DFT results

## NbMnRuZn [F-43m]
DFT-r2SCAN results
net magnetic moment μ: 0.00 Bohr magnetons per atom

## Ba$_6$PdPt [P$\bar{3}$1c, No. 163]
DFT-r2SCAN results
remark: the magnetic order is undecided
net magnetic moment μ: 0.08 Bohr magnetons per atom

## MgCr2Se4 [Fd-3m]
DFT-r2SCAN results
net magnetic moment μ: 0.86 Bohr magnetons per atom

## SnH$_3$CPO$_3$ [P2$_1$/c, No. 14]
r2SCAN+rVV10 results
net magnetic moment μ: 0.00 Bohr magnetons per atom

## Ba$_3$P [Cmcm, No. 63]
r2SCAN+rVV10 results
net magnetic moment μ: 0.00 Bohr magnetons per atom

## RbFeSeS [Immm, No. 71]
r2SCAN+rVV10 results
net magnetic moment μ: 0.00 Bohr magnetons per atom

## FePt$_5$ [P$\bar{6}$2m, No. 189]
DFT-r2SCAN results
net magnetic moment μ: 0.90 Bohr magnetons per atom

## LaMn$_7$O$_{12}$ [C2/m, No. 12]
r2SCAN+U results
net magnetic moment μ: 1.40 Bohr magnetons per atom
lab value: net moment 0.2 μB/atom (a remanent moment, at a low temperature, by magnetisation measurements, on a polycrystal)

## SrCuBr$_4$ [I4/mcm, No. 140]
SCAN results
net magnetic moment μ: 0.17 Bohr magnetons per atom

## CsCuSe2 [Cmcm]
r2SCAN+rVV10 results
net magnetic moment μ: 0.00 Bohr magnetons per atom

## Ac$_2$Fe$_3$CoSi$_4$ [P$\bar{4}$m2, No. 115]
DFT-r2SCAN results
net magnetic moment μ: 0.00 Bohr magnetons per atom

## Fe$_2$ZnSi [P4/mmm, No. 123], +1.5% uniaxial strain parallel to [001]
DFT (LDA) results
net magnetic moment μ: 0.32 Bohr magnetons per atom

## SrCaFeSnO$_6$ [F$\bar{4}$3m, No. 216]
LDA (VWN) results
net magnetic moment μ: 0.33 Bohr magnetons per atom

## AlFe2Sm [Pmma]
DFT-r2SCAN results
remark: 4f moments left out; the magnetic order is undecided
net magnetic moment μ: 1.04 Bohr magnetons per atom

## Co$_3$PtCu [R3m, No. 160], pressurized to 2.5 GPa
vdW-DF-cx results
net magnetic moment μ: 1.06 Bohr magnetons per atom

## Y$_2$PdGe$_3$ [P6/mmm, No. 191]
DFT-r2SCAN results
net magnetic moment μ: 0.00 Bohr magnetons per atom